First-principles data

crystal & space group & case & functional & remark & atomic volume [Å³ per atom] & measured \\
\hline
OSnSr & P4/mmm, tetragonal & - & r2SCAN & - & 22.2 & - \\
BaCu6As2 & P4/mmm & - & r2SCAN & - & 17.0 & - \\
Li$_2$O$_2$ & Pnma, orthorhombic & - & r2SCAN & - & 8.1 & Li2O2 (P63/mmc): volume 8.47 Å³/atom (diffraction) \\
Ag$_2$LiO$_6$Pd$_3$ & P2/m, monoclinic & - & r2SCAN & - & 12.6 & - \\
CoCu$_5$Pd$_6$ & Immm, orthorhombic & - & r2SCAN & - & 13.3 & - \\
As$_7$Ga$_4$In$_3$ & R3m, rhombohedral & - & PBEsol & - & 25.0 & - \\
triclinic ZnAg2CeF8 & P-1 & - & r2SCAN & - & 14.3 & - \\
Co$_5$NbSc$_4$ & P4/mmm, tetragonal & - & r2SCAN & - & 15.4 & - \\
TaMn4Ru & F-43m & +2% biaxial strain in the (111) plane & PBEsol & - & 12.3 & - \\
Rh$_3$Sb$_4$Sr$_2$Zn & P$\bar{4}$m2, tetragonal & - & r2SCAN & - & 22.6 & - \\
BaLiP & Cmcm, orthorhombic & - & PET-OMAD-S (machine-learned potential) & - & 24.8 & - \\
As$_2$Ba$_2$Sn & P2$_1$/c, monoclinic & - & r2SCAN+rVV10 & - & 33.2 & - \\
AlCCrV & P$\bar{3}$m1, trigonal & - & r2SCAN & - & 11.6 & - \\
F$_{10}$SrZr$_2$ & C2/c, monoclinic & - & r2SCAN & - & 14.8 & - \\
Au$_2$Ge$_2$U & I4/mmm, tetragonal & - & SevenNet-0 (machine-learned potential) & not the ground state & 20.1 & - \\
AsH$_2$O$_4$Tl & Fdd2, orthorhombic & - & r2SCAN & - & 14.2 & - \\